Computed values

When MoRu2Zn [Fm-3m] (at 10 GPa) is calculated with r2SCAN-L, the volume is 14 Å³/atom.
We ran r2SCAN+rVV10 on Y5BiSb4 [R-3m, no. 166] and found that its volume is 30 Å³/atom.
When Ca2B2SiO7 [P-421m] (-1% uniaxial strain along [100]) is calculated with r2SCAN meta-GGA, the volume is 10 Å³/atom. Experiment gives unstrained Ca2B2SiO7 (P-421m) a volume of 10.19 Å³/atom (diffraction).
When Rb3PtO2 [Pnnm, no. 58] is calculated with r2SCAN+rVV10, the volume is 24 Å³/atom.
When Ti5In6 [Immm, no. 71] is calculated with r2SCAN meta-GGA, the volume is 20 Å³/atom.
When YSc3In4 [I4/mmm, no. 139] is calculated with HSE06 hybrid DFT, the volume is 23 Å³/atom.
When Fe3PtP8 [P2/m, no. 10] is calculated with r2SCAN meta-GGA, the volume is 14 Å³/atom.
When BaCuHgF6 [C2, no. 5] is calculated with r2SCAN meta-GGA, the volume is 17 Å³/atom.
When Mo2S2SeTe [P3m1] (-2% biaxial strain in the (0001) plane) is calculated with rev-vdW-DF2, the volume is 19 Å³/atom.
When Cu2Ni [P-3m1, no. 164] is calculated with r2SCAN meta-GGA, the volume is 11 Å³/atom.
We ran r2SCAN+rVV10 on Ru3PtNiAl5 [P4mm, no. 99] and found that its volume is 13 Å³/atom.
When VAuGa [P21/m, no. 11] is calculated with r2SCAN meta-GGA, the volume is 16 Å³/atom.
When Hf3AlC2 MAX phase is calculated with r2SCAN meta-GGA, the volume is 15 Å³/atom.
When Zr10Ge6C [P-31m, no. 162] is calculated with r2SCAN meta-GGA, the volume is 19 Å³/atom.
We ran r2SCAN meta-GGA on InTa3N6 [C2/m] (no spin) and found that its volume is 13 Å³/atom.
When Na2PdSnSe4 [I4/mcm, no. 140] is calculated with r2SCAN meta-GGA, the volume is 25 Å³/atom.
We ran r2SCAN meta-GGA on Na4Ni2O3 [Pmm2, no. 25] and found that its volume is 14 Å³/atom.
We ran PET-OMat-S (machine-learned potential) on Hf3AgAu2Zn6 [Immm, no. 71] and found that its volume is 17 Å³/atom.
We ran r2SCAN meta-GGA on Zn5Ir6Al [Immm, no. 71] (-2% axial strain in the [100] direction) and found that its volume is 13 Å³/atom.
We ran r2SCAN+U on K3Ni2O4 [P21/m, no. 11] and found that its volume is 16 Å³/atom. Measurements on K3Ni2O4 (Cmcm) find a volume of 16.02 Å³/atom (diffraction).
We ran PET-OMat-S (machine-learned potential) on BaLaAu2As2 [P-3m1, no. 164] and found that its volume is 26 Å³/atom.
We ran HSE06 hybrid DFT on Zr2Ta2O9 [Pm, no. 6] and found that its volume is 14 Å³/atom.
When YCrO4F [P21/c, no. 14] is calculated with r2SCAN+U, the volume is 13 Å³/atom.
When Ag2CdGeS2Se2 [Fmm2] is calculated with HSE06 hybrid DFT, the volume is 25 Å³/atom.